When Ge substituting for Sb in tetragonal Zr₂Pt₂GaSb [I-42d] is calculated with HSE, the transition level ε(0/-1) measured from the VBM is 0.04 eV and the transition level ε(0/-1) measured down from the CBM is 1.36 eV.

When monoclinic Ga₂Se₂S [Cc] is calculated with r²SCAN (remark: without LO-TO splitting), the highest-frequency Γ mode without LO–TO splitting is 391 cm-1.

We ran HSE06 + SOC on Al0.8125Ga0.1875P/ZnS0.8125Se0.1875 on ZnS0.8125Se0.1875(110) (remark: this method failed a lab check: barrier for electrons) and found that its conduction-band edge of ZnS₀.₈₁₂₅Se₀.₁₈₇₅ above that of Al₀.₈₁₂₅Ga₀.₁₈₇₅P is 0.317 eV.

We ran HSE on the (110) surface of tetragonal Sc₅Ag₄Zn [P4/mmm] (9.5 Å film) (remark: doubtful: it includes the strain energy of another functional's geometry) and found that its surface energy γ is 1.29 J/m2.

When rock-salt VC [Fm-3m] is calculated with r²SCAN, the B_0 is 323 GPa.

We ran r²SCAN on the Mo–P exchange defect in orthorhombic molybdenum diphosphide [Cmc2₁] (charge: 0) and found that its formation energy of a close antisite pair is 4.74 eV.

We ran HSE on amorphous Si61Y39 oxide (remark: a learned potential made the glass) and found that its calculated E_g including tail states is 5.841 eV.

We ran vdW-DF-cx on LiCrGe2O6 [P21/c] and found that its spin moment per Cr atom is 2.30 μB. In experiments on it, the ordered moment is 2.33 μB (monoclinic pyroxene, low-temperature, powder, for Cr, neutron diffraction).

When rhombohedral ZnAlF₆ [R-3] is calculated with r²SCAN, the zinc 3d density of states at the Fermi energy per eV per zinc atom is 1.70, the aluminum 3p density of states at the Fermi energy per eV per aluminum atom is 0.015 and the fluorine 2p density of states at the Fermi energy per eV per fluorine atom is 0.99.

When tetragonal CaMgBi [I4/mmm] is calculated with r2SCAN+rVV10, the ⟨q_Bader⟩(Ca) is 1.35 e, the ⟨q_Bader⟩(Mg) is 0.95 e and the ⟨q_Bader⟩(Bi) is -2.30 e.

We ran r²SCAN on A15 V₃Pt [Pm-3n] (-3% uniaxial strain along [111], other dimensions held) and found that its DOS near E_F (about ±0.2 eV) is 1.315 states/eV per atom and its uniaxial stress (+ tensile, − compressive) is -11.55 GPa.

We ran r²SCAN on orthorhombic Sc₃ZrNi₂ [Pmc2₁] and found that its real part of the dielectric function at 633 nm is 3.2 and its ε_2 at 633 nm is 19.